Computed values

Task: estimate the MGGAC result for B3P2N (P3m1, no. 156).
Answer: calculated smallest direct gap 1.729 eV

Task: estimate the r2SCAN result for roquesite (InCuS2) (remark: without LO-TO splitting).
Answer: highest optical phonon frequency at Γ 320 cm⁻¹
In experiments on it, the highest zone-centre phonon is 328 cm⁻¹ (infrared spectroscopy).

Q: What does r2SCAN give for AuPdYLa (Amm2, no. 38)?
A: The shear modulus G is 23.9 GPa, the Young's modulus is 65.0 GPa, the ν is 0.36, the calculated density is 8.84 g/cm³, the hydrostatic bulk modulus is 78.1 GPa and the universal anisotropy index (5G_V/G_R + K_V/K_R − 6) is 0.26.

Q: What does r2SCAN give for Mo4Y2BaO16 (C2/c, no. 15)?
A: The V_zz(Ba) is -14.8 ×10²¹ V/m², the EFG asymmetry parameter η at the Ba site is 0.58, the size of the Ba NMR quadrupolar coupling C_Q is 84.3 MHz, the highest Ba NQR frequency is 44.4 MHz, the V_zz(Y) is -2.65 ×10²¹ V/m² and the EFG asymmetry parameter η at the Y site is 0.62.

Task: estimate the PBEsol result for CoFePdNi (P2/m).
Answer: formation energy per atom 0.04 eV per atom

Task: estimate the r²SCAN+rVV10 result for ordered LaSe0.25S0.75 (Cmmm, no. 65).
Answer: interband imaginary permittivity ε″ at 0.5 eV 61, interband imaginary permittivity ε″ at 0.75 eV 18, interband imaginary permittivity ε″ at 1 eV 7.6, interband imaginary permittivity ε″ at 1.25 eV 3.7, interband imaginary permittivity ε″ at 1.5 eV 2.5 and interband imaginary permittivity ε″ at 2 eV 1.8

Q: What does r²SCAN+D3(BJ) give for ordered Zr0.5Ti0.5Se2 (P2/m, no. 10)?
A: The lattice parameter along the a axis is 6.088 angstrom, the lattice parameter b is 3.669 angstrom, the c-axis lattice parameter is 6.360 angstrom, the calculated density is 5.317 g/cm³, the ⟨d_NN⟩ is 2.589 angstrom and the mean Se–neighbor distance (3 nearest neighbors) is 2.621 angstrom.

Q: What does r2SCAN give for Mg2InSbO6 (R3)?
A: The volume per atom is 11.2 A^3/atom.

Task: estimate the r2SCAN result for ordered Mg0.2Cd0.8Se (R3m, no. 160) (+2.4% (0001) biaxial strain).
Answer: lowest zone-centre optic mode frequency (negative when imaginary) 26.07 cm⁻¹

Task: estimate the r2SCAN result for Cu2ZnInSe4 (I-42m).
Answer: compression modulus 65 GPa

Task: estimate the r2SCAN result for AuCaSi (P63/mmc, no. 194).
Answer: ρλ along the worst axis 25.3 ×10⁻¹⁶ Ω m² and spin polarization of the current -14 %

Task: estimate the HSE06 result for Li8GeO6 (P63cm, no. 185).
Answer: calculated E_g (direct) 5.50 eV and calculated fundamental gap including spin–orbit effects 5.49 eV